Computed values

Within r2SCAN+rVV10, La2P [R-3m] is found to have a ρ of 5.01 g/cm^3, an energy relative to the most stable decomposition products of 87 meV/atom, a cohesive energy per atom of 5.13 eV atom⁻¹ and a DOS(E<sub>F</sub>) of 0.60 per eV per atom.
InNaO<sub>2</sub> [R-3m, no. 166] (ε<sub>biax</sub> = +1.2% in the (0001) plane) was studied in AM05, where its strain-induced change in total energy equals 2.673 meV/atom and its ⟨σ<sub>∥</sub>⟩ (tension positive) equals 3.039 GPa.
InNTi<sub>2</sub> MAX phase was studied in r2SCAN meta-GGA, where its cell volume per atom equals 14 Å3/atom.
Cl<sub>2</sub>Pd<sub>3</sub>SSe<sub>3</sub> [Cm, no. 8] was studied in HSE06 hybrid DFT, where its theoretical VBM–CBM gap equals 1.1 eV.
Within rev-vdW-DF2, h-BN [P63/mmc] is found to have an a of 2.510 Å, a c of 6.547 Å, a ρ of 2.307 g/cm^3 and an average nearest-neighbor distance of 1.449 Å. As measured, it has a = 2.504, c = 6.66 Å (h-BN, 298 K, X-ray structural analysis) and a density of 2.255 g/cm³ (hexagonal, specific gravity).
Within DFT (PBEsol), MoW3 [Fm-3m] is found to have a compression modulus of 315 GPa.
Within r2SCAN meta-GGA, La4Y8Pd2In3 [I4/mmm] is found to have a ρ of 5.94 g/cm^3, an energy relative to the most stable decomposition products of 45 meV/atom, a cohesive energy per atom of 4.22 eV atom⁻¹ and a DOS(E<sub>F</sub>) of 0.70 per eV per atom.
Within rVV10, an isolated sheet of GePtS<sub>2</sub>Se<sub>2</sub> [P2/m, no. 10] (2-layer) is found to have an average nearest-neighbor distance of 2.475 Å, an out-of-plane distance between the outermost atoms of 8.482 Å and an average layer spacing d<sub>avg</sub> of 5.580 Å.
Bi<sub>2</sub>S<sub>5</sub>Sr<sub>2</sub> [P-3m1, no. 164] was studied in r2SCAN+rVV10, where its ΔE<sub>f</sub> equals -1.3 eV atom⁻¹.
Within DFT (PBE), NaMnTiCl7 [R3] is found to have a maximum local magnetic moment of 4.01 μ_B, a magnetization of 0.00 T and an E(lowest non-FM order) − E(FM) of 0.0 meV per magnetic atom.
Within DFT (PBEsol), an isolated sheet of Ga<sub>2</sub>SSe (remark: doubtful) is found to have an E<sub>vac</sub> − E<sub>CBM</sub> of 3.8 eV.
Within r2SCAN meta-GGA, F<sub>6</sub>NaSb [Fm-3m, no. 225] (at 2.5 GPa) (remark: doubtful) is found to have a cell volume per atom of 17 Å3/atom. As measured, F6NaSb (Fm-3m) at ambient pressure has a volume of 17.13 Å³/atom (diffraction).
Within DFT (PBEsol), BC<sub>3</sub>Ta<sub>4</sub> [Cmcm, no. 63] is found to have a cell volume per atom of 11 Å3/atom.
Within r2SCAN meta-GGA, an antimony substitutional on selenium (next to 3 Cd and 1 Mg) in CdMgSe<sub>2</sub> [P3m1, no. 156] (1 out of 18) is found to have a theoretical width of the largest electronic gap close to E<sub>F</sub> of 1.190 eV and a theoretical energy separation between the highest filled and lowest empty states of 0.000 eV.
Fe<sub>3</sub>SiZr<sub>2</sub> [R-3m, no. 166] was studied in r2SCAN meta-GGA (remark: the magnetic order is undecided), where its maximum local magnetic moment equals 2.19 μ_B, its magnetization equals 0.58 T, its absolute spin polarisation at the Fermi level equals 17 % and its E(lowest non-FM order) − E(FM) equals 2 meV per magnetic atom.
TiWRuCu [P4mm] was studied in r2SCAN+SOC, where its theoretical VBM–CBM gap equals 0.0 eV.
Within r2SCAN meta-GGA, Al<sub>4</sub>C<sub>9</sub>Nb<sub>4</sub>Zr<sub>2</sub> [R-3m, no. 166] (spin polarisation off) is found to have a compression modulus of 236 GPa.
GeHf<sub>2</sub>S<sub>2</sub>Si [P-4m2, no. 115] was studied in PET-OMAD-S (machine-learned potential), where its cell volume per atom equals 17 Å3/atom.
AsAuNa<sub>2</sub> [Cmcm, no. 63] was studied in r2SCAN meta-GGA, where its ρ equals 5.84 g/cm^3 and its energy relative to the most stable decomposition products equals -76 meV/atom.
I<sub>2</sub>Pb<sub>3</sub>S<sub>2</sub> [R-3m, no. 166] was studied in r2SCAN+rVV10 (remark: without LO-TO splitting), where its highest phonon wavenumber at q = 0 (without LO–TO splitting) equals 230 cm^-1.
Al<sub>5</sub>Eu<sub>2</sub>Lu<sub>4</sub> [I4/mmm, no. 139] was studied in r2SCAN meta-GGA, where its shear modulus equals 32 GPa and its modulus of elasticity in tension equals 78 GPa.
Al<sub>4</sub>OsRu<sub>3</sub> [Im-3m, no. 229] was studied in DFT (PBEsol), where its ρ equals 9.418 g/cm^3, its average nearest-neighbor distance equals 2.582 Å, its a equals 5.963 Å, its avg. distance from Os to its 8 NNs equals 2.582 Å and its avg. distance from Ru to its 8 NNs equals 2.582 Å.
Within r2SCAN meta-GGA, Br<sub>2</sub>Sr [P2<sub>1</sub>/m, no. 11] is found to have a ΔE<sub>f</sub> of -2.4 eV atom⁻¹. When Br2Sr (P4/n) is measured, the formation enthalpy is -717.6 kJ/mol (298 K).
Br<sub>3</sub>KMg [Pm-3m, no. 221] was studied in r2SCAN+rVV10, where its net magnetization equals 0.0 Bohr magnetons per atom.